Calculated properties

* orthorhombic Ti6Pd5Cu (#71): DFT (r2SCAN) product of resistivity and electron mean free path along the least favourable axis 13.1 ×10⁻¹⁶ Ω m²
* hcp Li: DFT (r2SCAN) interband imaginary permittivity ε″ at 0.5 eV 0.02, interband imaginary permittivity ε″ at 0.75 eV 0.05, interband imaginary permittivity ε″ at 1 eV 1.6, interband imaginary permittivity ε″ at 1.25 eV 6.6, interband imaginary permittivity ε″ at 1.5 eV 3.3, interband imaginary permittivity ε″ at 2 eV 1.1
* rhombohedral AlSiTe (#166): r²SCAN+rVV10 CBM effective mass 0.69 m0
* YTaON2 (P1): DFT (r2SCAN) Y 4d PDOS per atom integrated over occupied states 1.3, normalized first moment of the occupied Y 4d projected density of states about the VBM -2.83 eV, Ta 5d PDOS per atom integrated over occupied states 2.6, normalized first moment of the occupied Ta 5d projected density of states about the VBM -3.49 eV, O 2p PDOS per atom integrated over occupied states 5.0, normalized first moment of the occupied O 2p projected density of states about the VBM -3.39 eV
* monoclinic Cs3AcU2Te6 (#12): r²SCAN+rVV10 shifted to the HSE06 gap computed absorption onset relative to the band gap 0.00 eV, direct absorption onset at α = 10 μm⁻¹ 3.48 eV, linear absorption coefficient (direct transitions, 589 nm) 4.1 per μm, ideal solar conversion efficiency of a 0.5 micron thick PV cell without phonon-assisted absorption 32.1 %
* orthorhombic BiF3 (100) surface (#62), 13.0 Å thick film: AM05 (remark: doubtful: it includes the strain energy of another functional's geometry) surface energy σ 0.76 J/m^2
* cubic Ac2Zr2O7 (#227): DFT (r2SCAN) volume 15.2 Å³/atom
* rhombohedral RbBa2Os3O12 (#166): hybrid DFT (HSE06) computed single-spin-channel band gap 1.64 eV
* Pb3Sn3S2Se4 (P-3m1): DFT-PBEsol formation energy per atom -0.50 eV atom⁻¹
* Cu2CdSiS4 (Pmn21): r²SCAN-L formation energy per atom -0.60 eV atom⁻¹
* Tm2O3 (Ia-3): DFT (r2SCAN) nearest-neighbour bond length d(Tm–O) 2.20 Å
* Ta4WRu (P4/mmm): DFT-PBEsol volume 16.5 Å³/atom
* Co2N (Pnnm), +5.4% shear strain between [010] and [100]: PET-OMat-S (machine-learned potential) (remark: without LO-TO splitting) top zone-centre optical mode 723 cm-1
* Sn3As2S6 (P-3), electrons: r²SCAN+SOC (remark: The undoped crystal's own electrons and holes change the coefficient by 10 μV/K or more up to 10¹⁹ per cm³ at 600 K and up to 10¹⁹ at 900 K, and the second set's often at heavier doping and lower temperature too. Those values, of which some even have their sign reversed, hang on the gap, and on giving electrons and holes the same relaxation time. r2SCAN usually makes a gap too narrow. HSE06 gives these bands a gap of 0.76 eV) maximum PF/τ at 300 K 36 ×10¹⁰ W/(m K² s), maximum PF/τ at 600 K 72 ×10¹⁰ W/(m K² s), maximum PF/τ at 900 K 97 ×10¹⁰ W/(m K² s)
* triclinic Sr2RhIrO8 (#2): DFT (r2SCAN) B/G 1.82, compressional wave velocity 4.59 km/s, shear sound velocity 2.59 km/s, average acoustic velocity 2.88 km/s, Debye characteristic temperature 351 K, minimum lattice thermal conductivity 0.91 W/m-K
* Hf3ZrZn8 (P3m1): DFT (r2SCAN) C11 221 GPa, C12 70.1 GPa, C13 69.8 GPa, C33 218 GPa, C44 73.7 GPa, C14 -0.3 GPa
* tetragonal YTi2Ni9 (#123): DFT (r2SCAN) Y 4d PDOS per atom integrated over occupied states 2.6, band center ε_4d − EF of occupied Y states -2.76 eV, Ti 3d PDOS per atom integrated over occupied states 2.9, band center ε_3d − EF of occupied Ti states -2.66 eV, Ni 3d PDOS per atom integrated over occupied states 8.9, band center ε_3d − EF of occupied Ni states -1.89 eV
* TiNi2Pt (P4/mmm), +1.5% biaxial strain in the (001) plane: optB88-vdW avg. Fermi velocity vF 1.891 10⁵ m/s
* Cu2O3 (Fdd2), interstitial O: r²SCAN with HSE06 band edges number of unpaired electrons (q = +1) 1, number of unpaired electrons (q = 0) 0.00
* tetragonal ordered InSb0.5As0.5 (#122): HSE06+D3 computed smallest valence-to-conduction band separation at the same k-point 0.54 eV, computed band gap with SOC 0.35 eV, density ρ 5.86 g/cm3, decomposition energy (negative if stable) 11 meV atom⁻¹ [observed: InSb0.5As0.5 (alloy, zinc blende, F-43m): band gap 0.11 eV (film, 5 K, magneto-infrared transmission)]
* cubic double perovskite Ba2YIrO6: DFT (r2SCAN) electronic density of states at the Fermi level N(EF) 0.30 per eV per atom
* TiTaRuCo3 (R3m): RPA@r²SCAN formation energy per atom -0.18 eV atom⁻¹
* CrZr3N6 (Cmc21): DFT (r2SCAN) total magnetic moment per atom 0.00 μ_B/atom
* hexagonal BaPtS3 (#194): hybrid DFT (HSE06) computed energy gap 1.56 eV
* TaNi2 (P6/mmm): DFT (LDA) computed energy gap 0.00 eV
* monoclinic ordered Mg0.8Zn0.2O (#12), native Zn interstitial (Zn_i): r²SCAN with HSE06 band edges (remark: further charges may be stable) (+/2+) charge transition level above the VBM 3.84 eV, (+/2+) charge transition level below the CBM 1.56 eV, (0/+) charge transition level above the VBM 4.33 eV, donor ionization energy (0/+) 1.07 eV
* SnPo (Fm-3m), (311) surface: r²SCAN+rVV10 surface energy σ 0.41 J/m^2
* P63/mmc Sr(0001)/F-43m BAs(110) contact: r²SCAN+rVV10 with HSE06 band edges (remark: this method failed a lab check: a barrier's change between two metals on one substrate) electron barrier height 1.31 eV, hole barrier height 0.444 eV
* monoclinic Sc5SbSe5 (10-1) surface (#8): DFT (r2SCAN) surface energy σ 0.47 J/m^2
* tetragonal BaSrBiF2 (#107): r²SCAN+rVV10 spectral width of the hyperbolic regime 1.99 eV, mean interband ε″ (800–2500 nm) 0.05
* cubic CuCo5S8 (#216): DFT (r2SCAN) Cu 3d PDOS per atom integrated over occupied states 9.6, band center ε_3d − EF of occupied Cu states -2.64 eV, Co 3d PDOS per atom integrated over occupied states 7.6, band center ε_3d − EF of occupied Co states -2.01 eV, S 3p PDOS per atom integrated over occupied states 4.6, band center ε_3p − EF of occupied S states -4.08 eV
* rhombohedral MgRuF6 (#148): r²SCAN and HSE06 frequency of the strongest IR mode 570 cm-1, intensity of the strongest IR band 1156 km/mol, combined IR intensity of all vibrational modes 2698 km/mol, highest polar LO phonon frequency 701 cm-1